Computed values

Sr2Ni2Au [Immm] by DFT-r2SCAN -> plasma frequency 3.41 eV, √⟨v_F²⟩ 4.45 ×10⁵ m/s, figure of merit ρ_0λ 20.1 ×10⁻¹⁶ Ω m², ω_p,min 2.89 eV, maximum plasma frequency 3.75 eV, ρλ product along the best axis 17.0 ×10⁻¹⁶ Ω m²
ZnBeGe2N4 [I-4], start: r²SCAN by G0W0@r2SCAN -> lowest direct QP gap from one-shot GW starting from r2SCAN 4.13 eV, r2SCAN-based G0W0 direct–fundamental gap difference 0.00 eV
VNi9Zn2 [P4/mmm] by DFT-r2SCAN -> Ni–Ni nearest-neighbor distance 2.46 Å, distance between the nearest vanadium and nickel atoms 2.46 Å, distance between the nearest nickel and zinc atoms 2.49 Å
Zr6TiAs2 [P-62m] by DFT-r2SCAN (remark: metallic, and in good metals electrons carry most of the heat) -> B/G 2.04, v_l 5.30 km s⁻¹, transverse sound velocity 2.89 km s⁻¹, average speed of sound 3.22 km s⁻¹, θ_D 350 K, κ_L,min 0.82 W/(m·K)
LiNbO3-type lithium metatantalate, Re atom occupying a Li lattice site (ReLi), 1 in every 8 substituted by DFT-HSE06 (remark: doubtful) -> theoretical largest energy gap near the Fermi level 2.449 eV; vs measured: undoped LiTaO3 (R3c): band gap = 4.8 eV
Ca4Nb2O9 [P2_1/c] by DFT-HSE06 -> theoretical band gap E_g 4.95 eV
anatase (titanium(IV) oxide), N interstitial (N_i) by DD-RSH-CAM -> transition level (5+/3+) above E_v 2.09 eV, transition level (5+/3+) below E_c 2.56 eV, triple donor level (3+/2+) above E_v 2.71 eV
C8H12MnN10O2 [Cc], (010) surface, ending in H over H, H, H, 2 C, NH, N (out of ON2), C, C, H, N, ON (out of ON2), N, Mn and H, from the bulk band edges by DFT-HSE06 -> E_vac − E_CBM 0.97 eV
NaAgPuS3 [P21/m] by DFT-HSE06 -> theoretical band gap E_g 1.14 eV
Ca2YO3 [P-3m1] by HISS -> theoretical band gap E_g 0.00 eV
C15H12ClF2N3O3 [P-1] by DFT-HSE06 -> theoretical minimum vertical gap between the valence and conduction bands 2.45 eV, theoretical band gap with SOC 2.42 eV
RaHfSe3 [C2/m] by DFT-HSE06 -> theoretical minimum vertical gap between the valence and conduction bands 0.57 eV, theoretical band gap with SOC 0.38 eV
Mg2Sn2P3As [C2], (001)-plane biaxial strain: +0.75% by DFT-PBEsol (remark: without LO-TO splitting) -> highest Γ-point phonon frequency 349 1/cm
1L WSi2N4/tungsten(110) by r2SCAN+rVV10 with HSE06 band edges (remark: this method failed a lab check: a barrier's change between two contacts, against spectra) -> electron injection barrier 1.066 eV, hole injection barrier 1.628 eV
Pb4CdS3Se2 [I4mm] by PET-MAD-S 1.6 (machine-learned potential) -> enthalpy of formation -0.68 eV atom⁻¹
ZnMn3O7 [R-3] by r2SCAN+U -> Mn atomic magnetic moment μ(Mn) 2.62 Bohr magnetons
Nb2Ir9Cu [P4/mmm] by DFT-r2SCAN -> mean Bader atomic volume of niobium 10.8 Å3, mean Bader atomic volume of iridium 15.8 Å3, mean Bader atomic volume of copper 9.8 Å3
Tl3MnIn3I8 [R-3m] by r2SCAN+U+rVV10 -> largest local spin moment inside an integration sphere 4.66 Bohr magnetons
Cs2CuAuO4 [Amm2] by DFT-HSE06 -> enthalpy of formation -0.83 eV atom⁻¹
β-Al0.75In0.25GaO3–β-Al1.5In0.25Ga0.25O3 heterointerface, coherently strained to (010)-oriented β-Al1.25Ga0.75O3 by a dielectric-dependent hybrid+SOC -> conduction-band edge of the second layer above that of the first layer 0.505 eV, theoretical energy gap of the first layer 5.682 eV, theoretical energy gap of the second layer 6.444 eV
CaCu3Ga2 [P6/mmm] by DFT-r2SCAN -> Ca 3d projected DOS at the Fermi level (states/eV per Ca atom) 0.52, Cu 3d projected DOS at the Fermi level (states/eV per Cu atom) 0.084, Ga 4s projected DOS at the Fermi level (states/eV per Ga atom) 0.050, Ga 4p projected DOS at the Fermi level (states/eV per Ga atom) 0.39
Li6OsO6 [R-3] by DFT-r2SCAN -> Curie–Weiss temperature 95 K
TiV2O3 [P-3m1] by DFT-r2SCAN -> net magnetization 0.00 μB/atom
V6C3N [R3] by DFT-r2SCAN -> resistivity × MFP, worst axis 15.4 ×10⁻¹⁶ Ω m²
Rb(O2)4F6 [P-1] by r2SCAN+rVV10 -> conduction-band effective mass at 3° to the b direction 2.0 mₑ, electron m* at 19° relative to the c axis 17 mₑ, effective electron mass at 18° to the a* axis 46 mₑ
Zr3Co3Ge3H2 [P-62m] by DFT-r2SCAN -> Zr 4d projected DOS at the Fermi level (states/eV per Zr atom) 0.44, Co 3d projected DOS at the Fermi level (states/eV per Co atom) 0.85, Ge 4s projected DOS at the Fermi level (states/eV per Ge atom) 0.019, Ge 4p projected DOS at the Fermi level (states/eV per Ge atom) 0.15, H 1s projected DOS at the Fermi level (states/eV per H atom) 0.049
Ba2FeTeO6 [C2/m] by r2SCAN+U -> enthalpy of formation -2.26 eV atom⁻¹
La22.2Sr22.2O55.6 glass by r2SCAN+rVV10 (remark: a learned potential made the glass) -> mean Born effective charge of lanthanum 3.82 e, mean Born effective charge of oxygen -2.49 e, mean Born effective charge of strontium 2.40 e
K2HfReO6 [Fm-3m] by vdW-DF-cx -> cell volume per atom 12.8 Å3/atom
tetradymite-type Sb2Te2Se by DFT-HSE06 -> theoretical minimum vertical gap between the valence and conduction bands 0.35 eV, theoretical band gap with SOC 0.00 eV; vs measured: band gap = 0.34 eV (296 K, optical transmission)
MgSnF4 [P-1] by DFT-r2SCAN -> average on-site force constant of Mg 184 N/m, average on-site force constant of Sn 139 N/m, average on-site force constant of F 98 N/m
magnesium monosulfide [F-43m], Cu atom occupying a Mg lattice site (CuMg) by r2SCAN with HSE06 band edges -> E_ZPL (electron capture, initial charge 0) 2.43 eV, lattice relaxation energy for electron capture by the 0 charge state 0.38 eV, mean energy of the phonons coupled to electron capture by a center of charge 0 43 meV, lower bound on the electron–phonon coupling strength (Huang–Rhys S) for electron capture at defect charge 0 8.9, photoluminescence peak energy for radiative recombination of a conduction-band electron with the defect in charge state 0 2.05 eV